Simulation summary

Formula; Symmetry; System; Theory; Remark; Result; measured
Cr₂FeC₆Sb₂Te₂; P-3m1; -; r2SCAN; -; calculated E_gap 0.00 eV; -
AlSiCN; P3m1; -; derived from AMSET without the carriers' screening of phonons (r²SCAN's bands fitted to HSE06's, with spin-orbit coupling), and from the phonons' Boltzmann equation (r²SCAN); -; p-type zT_max at 600 K with κ_lat extrapolated from 300 K 0.0056; -
CrVO₂(OH)₂ (111) surface; Pmn2₁; -; r²SCAN+rVV10; may be polar; specific surface energy 1.49 J m⁻²; -
PdAg2S; Cmcm; electrons; r²SCAN+SOC; The undoped crystal's own electrons and holes change the coefficient by 10 μV/K or more up to 10²¹ per cm³ at 300 K, up to 10²¹ at 600 K and up to 10²¹ at 900 K, and the second set's often at heavier doping and lower temperature too. Those values hang on the overlap, and on giving electrons and holes the same relaxation time. r2SCAN can close a real gap. HSE06 gives these bands no gap; "maximum PF/τ at 300 K 0.12 ×10¹⁰ W/(m K² s); maximum PF/τ at 600 K 1.4 ×10¹⁰ W/(m K² s); maximum PF/τ at 900 K 5.7 ×10¹⁰ W/(m K² s)"; -
KBa₄As₃O; I4/mcm; -; r²SCAN+rVV10; -; "K 3p orbital occupancy per atom 6.0; barycentre of the filled part of the K 3p band referenced to the valence band edge E_v -14.68 eV; Ba 5p orbital occupancy per atom 5.9; barycentre of the filled part of the Ba 5p band referenced to the valence band edge E_v -12.96 eV; As 4s orbital occupancy per atom 1.8; barycentre of the filled part of the As 4s band referenced to the valence band edge E_v -9.22 eV"; -
Janus SnSeS; P3m1; absolute temperature 600 K; r²SCAN+rVV10; -; "ω at 50% κ_ph accumulation 47 cm⁻¹; ω at 90% κ_ph accumulation 107 cm⁻¹"; -
Cs₂RbAmF₆; R-3m; -; r²SCAN shifted to the HSE06 gap; -; "photon energy at which the direct absorption coefficient reaches 1 μm⁻¹ 7.07 eV; calculated absorption onset energy minus bandgap 3.34 eV; photon energy at which the direct absorption coefficient reaches 10 μm⁻¹ 7.66 eV; direct-transition absorption coefficient α(589 nm) 0.00 per μm; ideal solar cell efficiency for a 0.5 μm thick absorber with direct absorption only 0.1 %"; -
HfMoAs; P-62m; -; PBEsol+SOC; -; high-energy cut-off of the phonon spectrum 43 meV; -
Al-terminated Ti₂AlN(0001) (211 MAX structure) covered by Mg(0001); -; -; r²SCAN+rVV10; -; "work of interfacial separation per unit area 1.73 J m⁻²; work of adhesion (lesser of the work of separation and twice the metal surface energy) 1.33 J m⁻²; contact angle θ 0 °; metal–substrate distance 2.46 Å"; -
Ga₇BN₈; Cm; gallium vacancy defect, 4b position, fractional coordinates 0.34, 0.24, 0.17; r²SCAN with HSE06 band edges; further charges may be stable; "0–0 transition energy for electron capture starting from charge state +1 1.83 eV; reorganisation energy λ for electron capture by a centre of charge +1 0.94 eV; average phonon energy for electron capture in charge state +1 141 meV; lower limit on the Huang–Rhys factor for electron capture by a center of charge +1 6.7; classical barrier for nonradiative electron capture in the +1 charge state 0.21 eV; photoluminescence peak energy for radiative recombination of a conduction-band electron with the defect in charge state +1 0.89 eV"; -
olivine-type MgCoSiO₄; -; absolute temperature 300 K; r²SCAN+U; -; "ω at 50% κ_ph accumulation 83 cm⁻¹; ω at 90% κ_ph accumulation 215 cm⁻¹"; -
LaZnSbO; P4/nmm; -; r2SCAN; -; net magnetization 0.00 μB/atom; -
Tl₂(SeH)I; P2₁/m; -; r²SCAN+rVV10; -; "Tl 6s orbital occupancy per atom 1.9; barycentre of the filled part of the Tl 6s band referenced to the valence band edge E_v -4.41 eV; Tl 6p orbital occupancy per atom 1.0; H 1s orbital occupancy per atom 0.6; barycentre of the filled part of the H 1s band referenced to the valence band edge E_v -4.80 eV; Se 4p orbital occupancy per atom 4.4"; -
Cu2CdGeSe4; Pmn21; N on Se's site, site 2a at 0 0.7 0.36; r²SCAN with HSE06 band edges; -; "acceptor level (0/-) above E_v 0.05 eV; acceptor level (0/-) below E_c 0.89 eV"; -
CuAl₃P₂Se₂; P-4m2; ε_biax = +2% in the (001) plane, all other strains zero; M06-SX; -; calculated E_gap 2.15 eV; -
YBiV2O8; I-4m2; -; r2SCAN; -; r2SCAN gap without SOC 3.06 eV; Bi0.5Y0.5VO4 (alloy, I41/amd): band gap = 2.7 eV (diffuse reflectance onset)
HfPd₂Mg; P6₃/mmc; -; HISS; -; calculated E_gap 0.00 eV; -
La₂Pd₂O₅; P4₂/m; holes; r²SCAN+SOC; "The undoped crystal's own electrons and holes change the coefficient by 10 μV/K or more up to 10¹⁸ per cm³ at 900 K, and the second set's often at heavier doping and lower temperature too. Those values hang on the gap, and on giving electrons and holes the same relaxation time. r2SCAN usually makes a gap too narrow. HSE06 gives these bands a gap of 2.84 eV; The holes are so heavy that they may hop rather than move in bands, which the calculation assumes"; "S at carrier concentration 1e+18 cm⁻³ and T = 300 K 713 μV K⁻¹; S at carrier concentration 1e+19 cm⁻³ and T = 300 K 515 μV K⁻¹; S at carrier concentration 1e+20 cm⁻³ and T = 300 K 316 μV K⁻¹; S at carrier concentration 1e+21 cm⁻³ and T = 300 K 117 μV K⁻¹"; -
Ag₃B₅O₉; P2₁2₁2₁; -; HSE06; -; "calculated minimum direct band gap 3.28 eV; calculated E_g (with SOC) 3.22 eV"; -
Ni2AuZn8; C2/m; -; r2SCAN; -; "G 35.7 GPa; Young's modulus 97.6 GPa; Poisson coefficient 0.37; ρ 9.44 g cm⁻³; bulk modulus B 123 GPa; universal anisotropic index 4.0"; -
HfNb(PO4)3; R3c; -; r2SCAN; -; "G 41.7 GPa; Young's modulus 109 GPa; Poisson coefficient 0.31; ρ 3.69 g cm⁻³; bulk modulus B 76.3 GPa; universal anisotropic index 2.7"; -
ZrPt₅Si; P4/mmm; -; r2SCAN; -; "density of states at the Fermi level with spin-orbit coupling 0.17 per eV per atom; cohesive energy with SOC 6.11 eV/atom"; -
BaSi2O5; Pnma; interstitial O; HSE06; -; "double donor level (2+/+) above E_v 0.42 eV; double donor level (2+/+) below E_c 6.18 eV; donor level (+/0) above E_v 1.23 eV; donor level (+/0) below E_c 5.37 eV; acceptor level (0/-) above E_v 3.25 eV; acceptor level (0/-) below E_c 3.36 eV"; -
Al₂O₃; P6₃/mmc; under an applied pressure of 8 GPa; LDA; -; mean atomic volume 8.6 Å3/atom; Al2O3 (R-3c) at ambient pressure: volume = 8.47 Å³/atom (300 K, diffraction)
CoAl₆; Cmcm; -; r2SCAN; -; ΔH_f -0.16 eV/atom; -
Rh2HfGa; I4/mmm; -; r2SCAN; -; mean atomic volume 15.3 Å3/atom; -
Y₆AlGaCN; F-43m; -; r2SCAN; -; "ρ 4.891 g cm⁻³; average nearest-neighbor distance 2.601 Å; lattice parameter a 9.623 Å; average nearest-neighbor distance around N (CN = 6) 2.399 Å; average nearest-neighbor distance around C (CN = 6) 2.412 Å"; -
RbGe₃NbO₉; P-6c2; -; r2SCAN; -; "electron effective mass in the ab plane 4.8 m₀; electron effective mass along c 0.65 m₀"; -
Cs₃NaCr₂Cl₉; P-3m1; -; r²SCAN+U+rVV10; -; spontaneous magnetization 0.21 T; -
ordered Hg₀.₅Zn₀.₅Se; I-42d; antisite zinc on the mercury sublattice, in the growth regime where the defect forms most readily; r²SCAN+rVV10 with HSE06 band edges; -; midgap formation energy 0.02 eV; -
Rb₂Ac₂ZrS₆; C2/m; -; r²SCAN+rVV10 shifted to the HSE06 gap; -; "refractive index extrapolated to infinite wavelength 2.15; high-frequency relative permittivity 4.64; n(589 nm) 2.28; long-wavelength birefringence 0.151; birefringence at 589 nm 0.198; Abbe number 11"; -
CuCoHfS₄; Imma; -; r2SCAN; -; "copper electric field gradient (V_zz) 3.01 ×10²¹ V/m²; asymmetry parameter of the electric field gradient at Cu 0.97; modulus of the copper nuclear quadrupole coupling e²Qq/h 16.0 MHz; Cu NQR frequency ν_NQR (highest line) 9.16 MHz; cobalt electric field gradient (V_zz) -1.13 ×10²¹ V/m²; asymmetry parameter of the electric field gradient at Co 0.03"; -